DFT results

r²SCAN, harmonic predicts that Sc2TcCu in Fm-3m, cubic has a r2SCAN ratio of the top to the bottom of the first phonon gap (1 if gapless) of 1, a r2SCAN ZPE of 31.9 meV per atom and a S_vib(298 K, r2SCAN) of 128.4 J/(mol K). PBEsol+DMFT gives LaNb2Al4 in I4/mmm, tetragonal a coefficient of the T-linear term in the electronic heat capacity of 14.791 mJ/(mol K²). r2SCAN gives MgPd6Cu5 in Cmmm, orthorhombic a distance to the convex hull of 0.0 meV per atom, an atomization energy per atom of 4.07 eV/atom, a DOS at the Fermi level of 0.24 per eV per atom, a γ_band of 6.7 mJ/(mol K²) and a calculated density of 10.03 g/cm3. PBEsol+DMFT gives Nb7Mn in I4/mmm, tetragonal a coefficient of the T-linear term in the electronic heat capacity of 23.928 mJ/(mol K²). r²SCAN+rVV10 predicts that amorphous Ge27Ag20Ga19Se34 (remark: a learned potential made the glass) has a vibrational entropy at 300 K of 4.94 k_B per atom and an energy of zero-point motion of 25.0 meV per atom. r2SCAN gives Ce4PaS10 in I4/m a distance to the convex hull of 18 meV per atom, an atomization energy per atom of 5.51 eV/atom, a DOS at the Fermi level of 0.70 per eV per atom, a γ_band of 24.9 mJ/(mol K²), a calculated density of 5.23 g/cm3 and a formation energy E_f calculated with spin–orbit coupling (SOC) of -2.060 eV/atom. r2SCAN predicts that Pa2MoSi2 in P4/mbm, tetragonal has a distance to the convex hull of 42 meV per atom, an atomization energy per atom of 6.05 eV/atom, a DOS at the Fermi level of 0.89 per eV per atom, a γ_band of 10.50 mJ/(mol K²), a calculated density of 10.45 g/cm3 and a formation energy E_f calculated with spin–orbit coupling (SOC) of -0.539 eV/atom. r2SCAN predicts that SrSO4 in I4_1/amd, tetragonal has a standard entropy at 298.15 K of 112.74 J/(mol K). Experimentally, SrSO4 (Pnma) has a standard entropy of 121.8 J/(mol K) (298 K). r2SCAN predicts that Na4CrNp3N8 in C2/m has an atomization energy per atom of 4.65 eV/atom, a DOS at the Fermi level of 0.06 per eV per atom, a γ_band of 2.1 mJ/(mol K²), a calculated density of 7.38 g/cm3 and a formation energy E_f calculated with spin–orbit coupling (SOC) of -0.989 eV/atom. r2SCAN predicts that LaGe in Cmcm, orthorhombic has a distance to the convex hull of 0.0 meV per atom, an atomization energy per atom of 4.85 eV/atom, a DOS at the Fermi level of 0.63 per eV per atom, a γ_band of 2.96 mJ/(mol K²) and a calculated density of 6.52 g/cm3. Experimentally, LaGe (Pnma) has a Sommerfeld coefficient of 5 mJ/(mol K²) (from the heat capacity, on a single crystal). PET-OMAD-S (machine-learned potential) gives ε-Fe a lowest zone-center optical phonon frequency (negative if imaginary) of 246.9 cm⁻¹, an average linear thermal expansion coefficient at room temperature of 8.819 ppm/K, a basal-plane linear expansion coefficient α_⊥ at room temperature of 6.068 ppm/K, a linear thermal expansion coefficient parallel to the c axis at room temperature of 14.32 ppm/K, a heat-capacity-weighted average of the mode Grüneisen parameters at room temperature of 2.176 and an isobaric heat capacity C_p at room temperature of 22.40 J/(mol K). Measurements on Fe (Im-3m) find a linear thermal expansion coefficient of 12.2 10⁻⁶/K (commercial purity). Measurements on Fe (bcc, Im-3m) find a linear thermal expansion coefficient of 12.3 10⁻⁶/K (293 to 473 K) and a Grüneisen parameter of 1.6. Measurements on Fe (α, bcc, Im-3m) find a linear thermal expansion coefficient of 12.3 10⁻⁶/K (273 to 373 K) and a heat capacity of 25 J/(mol K) (298 K). r2SCAN gives BeAlB in F-43m a distance to the convex hull of 0.0 meV per atom, an atomization energy per atom of 4.61 eV/atom, a DOS at the Fermi level of 0.013 per eV per atom, a γ_band of 0.09 mJ/(mol K²) and a calculated density of 2.56 g/cm3. r2SCAN predicts that Ti4Mn3Au in P4/mmm has an atomization energy per atom of 4.20 eV/atom, a DOS at the Fermi level of 0.62 per eV per atom, a γ_band of 11.68 mJ/(mol K²), a calculated density of 7.94 g/cm3 and a formation energy E_f calculated with spin–orbit coupling (SOC) of -0.226 eV/atom. r²SCAN+rVV10 predicts that amorphous 52.2SnO2-21.7GeO2-8.7In2O3-17.4ZnO (mol%) (remark: a learned potential made the glass) has a vibrational entropy at 300 K of 2.39 k_B per atom and an energy of zero-point motion of 68.7 meV per atom. r²SCAN, quasi-harmonic to first order, at constant pressure, with the electrons' part, if any predicts that double perovskite LiBa2OsO6 has a heat capacity at constant pressure at room temperature (r2SCAN) of 214 J/(mol K). PBEsol+DMFT gives a (10-10) slab of BaTiBi3 in P6_3/mmc, hexagonal (thickness t = 6.5 Å) a coefficient of the T-linear term in the electronic heat capacity of 17.385 mJ/(mol K²). r2SCAN gives YAcO2Se in P4mm a C_v(50 K) of 30.5 J/(mol K), a C_v(100 K) of 63.0 J/(mol K), a C_v(200 K) of 96.0 J/(mol K), a C_v(298 K) of 109.0 J/(mol K), a C_v(600 K) of 120.5 J/(mol K) and a C_v(1000 K) of 123.0 J/(mol K). PET-OMAD-S (machine-learned potential) gives TaMoCo2 in Cmmm a lowest zone-center optical phonon frequency (negative if imaginary) of 66.59 cm⁻¹, an average linear thermal expansion coefficient at room temperature of 8.176 ppm/K, a heat-capacity-weighted average of the mode Grüneisen parameters at room temperature of 2.022, an isobaric heat capacity C_p at room temperature of 95.36 J/(mol K) and a standard entropy at 298.15 K of 129.72 J/(mol K). r2SCAN gives La3MgAg2 in P4/mmm a distance to the convex hull of 17 meV per atom, an atomization energy per atom of 3.42 eV/atom, a DOS at the Fermi level of 0.81 per eV per atom, a γ_band of 11.40 mJ/(mol K²) and a calculated density of 6.27 g/cm3. r²SCAN, harmonic gives Ca2TiSnSi2O10 in P-1 (element: Ca) a r2SCAN ratio of the top to the bottom of the first phonon gap (1 if gapless) of 1.15, a r2SCAN ZPE of 80.3 meV per atom, a S_vib(298 K, r2SCAN) of 267 J/(mol K), a r2SCAN Ca-projected mean phonon frequency ⟨ω⟩ of 197 cm⁻¹, a mean force constant of Ca (r2SCAN) of 122 N/m and a single-axis r.m.s. atomic displacement √⟨u²⟩ of Ca at T = 0 K (r2SCAN meta-GGA) of 0.0556 Å. r²SCAN+U gives ZnAlVO4 in Imma, orthorhombic a C_v(50 K) of 9.8 J/(mol K), a C_v(100 K) of 37.1 J/(mol K), a C_v(200 K) of 92.4 J/(mol K), a C_v(298 K) of 125.3 J/(mol K), a C_v(600 K) of 159.6 J/(mol K) and a C_v(1000 K) of 168.7 J/(mol K). r2SCAN gives amorphous Ta62Cu38 (remark: a learned potential made the glass; some cells are partly ordered) a vibrational entropy at 300 K of 4.57 k_B per atom and an energy of zero-point motion of 26.2 meV per atom. r2SCAN predicts that matlockite (PbClF) in P4/nmm, tetragonal has a vibrational contribution to the entropy at 50 K of 19.8 J/(mol K), a vibrational contribution to the entropy at 100 K of 48.9 J/(mol K), a vibrational contribution to the entropy at 200 K of 91.5 J/(mol K), a vibrational contribution to the entropy at 298 K of 119.4 J/(mol K), a vibrational contribution to the entropy at 600 K of 170.4 J/(mol K) and a vibrational contribution to the entropy at 1000 K of 208.5 J/(mol K). As measured, it has a standard entropy of 121.8 J/(mol K) (298 K). r2SCAN gives Cu7ZnSi2 in I4/mmm a distance to the convex hull of 87 meV per atom, an atomization energy per atom of 3.81 eV/atom, a DOS at the Fermi level of 0.25 per eV per atom, a γ_band of 6.0 mJ/(mol K²) and a calculated density of 7.22 g/cm3.